Simulation summary

Formula, Space group, Case, experiment, Functional, Remark, Result
Sn2GeSSe5, P3m1, "+3.6% shear, axes [11-20] and [1-100]", -, rVV10, -, lowest zone-centre optic mode frequency (negative when imaginary) 17.32 cm-1
BaCaZn2Si2, P-3m1, on the lattice of BaCaZn2Ge2, -, GGA-PBEsol, -, lowest zone-centre optic mode frequency (negative when imaginary) 83.22 cm-1
ceria (CeO2), Fm-3m, +4.5% shear strain between [001] and [110], "unstrained CeO2 (Fm-3m): electronic permittivity 5.31 (single crystal, transmissivity and reflectivity); unstrained CeO2 (cubic, Fm-3m): refractive index 2.2 (at 5000 nm)", PBEsol+D4, -, lowest zone-centre optic mode frequency (negative when imaginary) 274.1 cm-1; mean high-frequency relative permittivity 7.690; isotropically averaged refractive index n(λ → ∞) 2.773
KSrRhF6, P312, -, -, HISS, -, lowest zone-centre optic mode frequency (negative when imaginary) -43.31 cm-1
AlNi6Mo, P4/mmm, -, -, PET-OMat-S (machine-learned potential), -, lowest zone-centre optic mode frequency (negative when imaginary) 155.5 cm-1
Mo3Co, Pm-3n, -, -, r²SCAN, doubtful, lowest zone-centre optic mode frequency (negative when imaginary) 123.1 cm-1
chalcopyrite silver gallium sulfide, I-42d, "ε_[110] = +2.4%, uniaxial", -, MACE-MPA-0 (machine-learned potential), -, lowest zone-centre optic mode frequency (negative when imaginary) 41.22 cm-1
AgLi3I4, I-42m, -, -, GGA-PBEsol, -, lowest zone-centre optic mode frequency (negative when imaginary) 34.49 cm-1; mean high-frequency relative permittivity 3.728; isotropically averaged refractive index n(λ → ∞) 1.931; birefringence (ne − no) -0.003